{"compound": "CeCoSi", "space_group": "P4/nmm, no. 129", "method": "DFT (PBE)", "largest atomic moment [μB]": 0.64, "magnetisation [T]": 0.26, "size of the spin polarisation at Fermi level [%]": 88, "lead of parallel spins over the best other order [meV per magnetic atom]": 1}
{"compound": "Cm₃NiPd₂", "space_group": "Pnma, no. 62", "method": "DFT (r2SCAN)", "largest atomic moment [μB]": 6.85, "magnetisation [T]": 0.00, "size of the spin polarisation at Fermi level [%]": 0.0, "lead of parallel spins over the best other order [meV per magnetic atom]": -21}
{"compound": "LaFe4Si12", "space_group": "Im-3", "method": "DFT (r2SCAN)", "remark": "the magnetic order is undecided", "largest atomic moment [μB]": 0.45, "magnetisation [T]": 0.00, "size of the spin polarisation at Fermi level [%]": 0.0, "lead of parallel spins over the best other order [meV per magnetic atom]": -3}
{"compound": "Mn₂O₆W", "space_group": "P4₂/mnm, no. 136", "method": "r2SCAN+rVV10", "largest atomic moment [μB]": 3.25, "magnetisation [T]": 0.00, "lead of parallel spins over the best other order [meV per magnetic atom]": -47}
{"compound": "AsCrS", "space_group": "Pmn2₁, no. 31", "method": "DFT (PBE)", "largest atomic moment [μB]": 2.55, "magnetisation [T]": 0.00, "size of the spin polarisation at Fermi level [%]": 0.0, "lead of parallel spins over the best other order [meV per magnetic atom]": -15}
{"compound": "FeN₆W₄", "space_group": "P3̄m1, no. 164", "method": "DFT (r2SCAN)", "remark": "the magnetic order is undecided", "largest atomic moment [μB]": 3.25, "magnetisation [T]": 0.00, "size of the spin polarisation at Fermi level [%]": 0.0}
{"compound": "NaCl-type CeTe", "measured": "ordered moment 0.3 μB (for Ce)", "method": "DFT (PBE)", "largest atomic moment [μB]": 1.01, "magnetisation [T]": 0.00, "size of the spin polarisation at Fermi level [%]": 0.0, "lead of parallel spins over the best other order [meV per magnetic atom]": -17}
{"compound": "freboldite (CoSe)", "method": "DFT (r2SCAN)", "largest atomic moment [μB]": 1.54, "magnetisation [T]": 0.53, "size of the spin polarisation at Fermi level [%]": 6, "lead of parallel spins over the best other order [meV per magnetic atom]": 12}
{"compound": "Co₄ScZr₃", "space_group": "Im3̄m, no. 229", "method": "DFT (r2SCAN)", "largest atomic moment [μB]": 1.41, "magnetisation [T]": 0.29, "size of the spin polarisation at Fermi level [%]": 59, "lead of parallel spins over the best other order [meV per magnetic atom]": 87}
{"compound": "MnO₅Sr₄", "space_group": "R3̄m, no. 166", "method": "r2SCAN+U", "largest atomic moment [μB]": 3.67, "magnetisation [T]": 0.00, "lead of parallel spins over the best other order [meV per magnetic atom]": -91}
{"compound": "FeIrRh", "space_group": "P4/mmm, no. 123", "method": "DFT (r2SCAN)", "largest atomic moment [μB]": 3.27, "magnetisation [T]": 0.00, "size of the spin polarisation at Fermi level [%]": 0.0, "lead of parallel spins over the best other order [meV per magnetic atom]": -90}
{"compound": "EuH₄Rh₂", "space_group": "I4₁/a, no. 88", "method": "DFT (r2SCAN)", "largest atomic moment [μB]": 6.63, "magnetisation [T]": 1.14, "size of the spin polarisation at Fermi level [%]": 23, "lead of parallel spins over the best other order [meV per magnetic atom]": 13}
{"compound": "LiCr2O4", "space_group": "C2/c", "method": "r2SCAN+U", "largest atomic moment [μB]": 2.34, "magnetisation [T]": 0.00, "lead of parallel spins over the best other order [meV per magnetic atom]": -6.5}
{"compound": "Co2PtCu", "space_group": "P4/nmm", "method": "DFT (r2SCAN)", "remark": "the magnetic order is undecided", "largest atomic moment [μB]": 2.13, "magnetisation [T]": 1.01, "size of the spin polarisation at Fermi level [%]": 55, "lead of parallel spins over the best other order [meV per magnetic atom]": 2}
{"compound": "BEuLi₂O₄", "space_group": "I4̄2m, no. 121", "method": "DFT (r2SCAN)", "largest atomic moment [μB]": 6.01, "magnetisation [T]": 0.95, "lead of parallel spins over the best other order [meV per magnetic atom]": 6}
{"compound": "AsV", "space_group": "Cmcm, no. 63", "method": "DFT (r2SCAN)", "largest atomic moment [μB]": 1.57, "magnetisation [T]": 0.00, "size of the spin polarisation at Fermi level [%]": 0.0}